BaHg4 in I4/mmm / r²SCAN / volume: 28.7 Å^3/atom
willemite-II Si3N4 in I-43d, C substituting for N, 1 in 16 / HSE06 (remark: doubtful) / computed widest gap in the density of states around E_F: 2.646 eV; vs experimental value: undoped Si3N4 (amorphous): band gap 5.0 eV (298 K)
AgZn2GaSe4 in I-42m, electrons / HSE06 + spin-orbit coupling / thermopower S with 1e+18 carriers/cm³ at 600 K: -324 μV/K / thermopower S with 1e+19 carriers/cm³ at 600 K: -146 μV/K / thermopower S with 1e+20 carriers/cm³ at 600 K: -44 μV/K
Zn4Ag8Sc in #139 / r²SCAN / Sc 3d projected DOS at the Fermi level (states/eV per Sc atom): 1.50 / Ag 4d projected DOS at the Fermi level (states/eV per Ag atom): 0.045 / Zn 3d projected DOS at the Fermi level (states/eV per Zn atom): 0.007
TiRh3 in Pm-3m / r²SCAN / ΔH_f: -0.67 eV atom⁻¹
CrIn2Cl2F2 in #2 / r2SCAN+U+rVV10 / electron effective mass m_e* at 22° from a: 0.41 m_e / electron effective mass at 8° from [101]: 1.4 m_e / conduction-band effective mass 9° off the ac-plane normal: 4.0 m_e
Al18W2Mg3(111) slab in #227, top layer 6 Al, then 3 Al / r²SCAN / vacuum work function: 4.06 eV
Ag3Pd12Sb in #123 / r²SCAN / nearest-neighbour Pd–Ag distance: 2.79 Å / NN Pd–Pd separation: 2.79 Å / nearest-neighbour Pd–Sb distance: 2.79 Å
Mg2Cd3TeS4 in I-4m2, Li on Cd's site, site 2a at 0 0 0, in the growth that favours it most / r2SCAN+rVV10 with HSE06 band edges / formation energy with the Fermi level at midgap: 0.15 eV
paraguanajuatite (Bi2Se3) / revPBE (remark: it relaxed far from the starting structure; from a calculation that gave no moduli) / c11: 49.2 GPa / c12: 11.9 GPa / c13: 0.0 GPa / c33: 0.3 GPa / c44: 0.1 GPa / c66: 18.7 GPa
film of orthorhombic NiFe2O4 (100) [spinel (110)] on tetragonal AlInAs2 (112) [zincblende (110)] / r2SCAN+rVV10 / W_sep: 1.61 J/m2 / shortest interatomic distance across the interface: 1.78 Å / dipole potential step across the interface: 0.21 eV
Sn2Ag2MgSr in #164, tin-119 Mössbauer spectra / r²SCAN / Sn isomer shift δ (vs. CaSnO3 or SnO2): 2.00 mm/s / electric quadrupole splitting at the tin nucleus: -0.69 mm/s / V_zz(Sn): 8.27 ×10²¹ V/m² / η of the EFG at Sn: 0.00
MgGeN2 in #122, carbon substitutional on nitrogen (CN) / r2SCAN with HSE06 band edges / number of singly occupied orbitals in the +3 charge state: 0.00 / number of singly occupied orbitals in the +1 charge state: 2 / number of singly occupied orbitals in the 0 charge state: 1 / number of singly occupied orbitals in the -1 charge state: 0.00
Pd2Sr6O in #14 / r²SCAN / average QTAIM charge of Sr: 1.13 e / average QTAIM charge of Pd: -2.59 e / average QTAIM charge of O: -1.58 e
K2NiVSe4 in Fddd / r2SCAN+rVV10 / E_hull: 5 meV per atom / cohesive energy of the solid: 3.83 eV atom⁻¹ / ρ_calc: 3.95 g/cm3
Cr2MnS4 in #2 / r²SCAN (remark: doubtful) / harmonic average of the effective mass of holes over crystal directions: 1.131 m_e / isotropic shear modulus μ (Hill approximation): 44.08 GPa / E_Hill: 110.1 GPa / Γ-point frequency of the computational cell's topmost phonon branch: 366.1 cm-1 / max. atomic spin moment m_s: 4.333 Bohr magnetons / Poisson's ratio (Hill): 0.248; vs experimental value: Cr2MnS4 (Fd-3m): ordered moment 4.7 μB (for Mn, at 4.2 K, by neutron diffraction)
In2Zn4Y3 in #12 / r²SCAN / electron occupation of the 5p subshell per indium atom: 3.0 / In 5p-band center vs. E_F (occupied states): -2.20 eV
NbAcO4 in #88 / r²SCAN / V_zz(Ac): -14.7 ×10²¹ V/m² / η of the EFG at Ac: 0.00 / V_zz(Nb): 6.55 ×10²¹ V/m² / η of the EFG at Nb: 0.00 / Nb NQCC (absolute value): 50.7 MHz / highest NQR transition frequency for Nb: 8.44 MHz
Ti4Fe11O20 in #15 / r2SCAN+U / ρ_calc: 4.80 g/cm3 / decomposition energy (negative if stable): 20 meV per atom
film of tetragonal Mo3B2 (100) on hexagonal YSi2 (10-10) / r2SCAN+rVV10 / W_sep: 3.80 J/m2 / shortest interatomic distance across the interface: 2.08 Å / contact potential difference: -0.06 eV
amorphous Zn79In13Mg8 oxide / r2SCAN+rVV10 (remark: a learned potential made the glass; this method failed its lab check; its conductivities tend to be low) / κ_AF(600 K): 0.878 W/m-K
Zr5Ge3B in #193 / r²SCAN / ρ_calc: 7.01 g/cm3 / cohesive energy of the solid: 6.05 eV atom⁻¹ / density of states at the Fermi energy: 0.545 per eV per atom
Ba3Rh2Zn in P21/c / r²SCAN / ΔH_f: -0.30 eV atom⁻¹
BaNa2Si2O6 in #4 / r²SCAN / maximum squared thickness-shear coupling factor: 1.7 % / maximum effective transverse piezoelectric stress constant of a clamped thin film: 0.23 C m⁻² / energy-harvesting figure of merit FOM_max: 0.7 GPa
ErRu2IrB2 in Cmmm / r²SCAN / shear elastic modulus: 129 GPa / elastic modulus: 331 GPa
Th3P4 in #220, 600 K / r²SCAN / upper cut-off frequency enclosing 50% of the integrated spectral thermal conductivity κ(ω) for 100 nm grains: 61 cm-1 / upper cut-off frequency enclosing 90% of the integrated spectral thermal conductivity κ(ω) for 100 nm grains: 118 cm-1
β-V2Zn2O7, holes / r2SCAN + spin-orbit coupling / thermopower S with 1e+18 carriers/cm³ at 900 K: 802 μV/K / thermopower S with 1e+19 carriers/cm³ at 900 K: 604 μV/K / thermopower S with 1e+20 carriers/cm³ at 900 K: 406 μV/K / thermopower S with 1e+21 carriers/cm³ at 900 K: 211 μV/K
ZrB2 on Ga2AsP(001) / r2SCAN with HSE06 band edges (remark: this method failed a lab check: a barrier's change between two contacts on one III–V crystal; this method failed a lab check: a barrier's change between two nitrides or other such compounds on Si or Ge) / electron Schottky barrier: 0.78 eV / hole Schottky barrier: 1.02 eV
CsIF6 in #166 / PET-MAD-S 1.6 (machine-learned potential) / isotropic shear modulus μ (Hill approximation): 6.08 GPa / E_Hill: 15.83 GPa / c11: 25.99 GPa / c12: 9.32 GPa / c13: 8.28 GPa / c33: 18.44 GPa
FeLaO3 in #74, under biaxial strain of +0.8% in the (001) plane / HSE06 / volume: 12.3 Å^3/atom; vs experimental value: unstrained FeLaO3 (Pnma): volume 12.11 Å³/atom (diffraction)
hexagonal PbI2 (0001) [4H polytype] covered by cubic BaF2 (111) / r2SCAN+rVV10 with HSE06 band edges / valence band step from the substrate to the film: -2.31 eV / conduction band step from the substrate to the film: 4.33 eV
B4N3P in #6 / PET-OMat-S (machine-learned potential) (remark: without LO-TO splitting) / highest optical phonon frequency at Γ: 1077 cm-1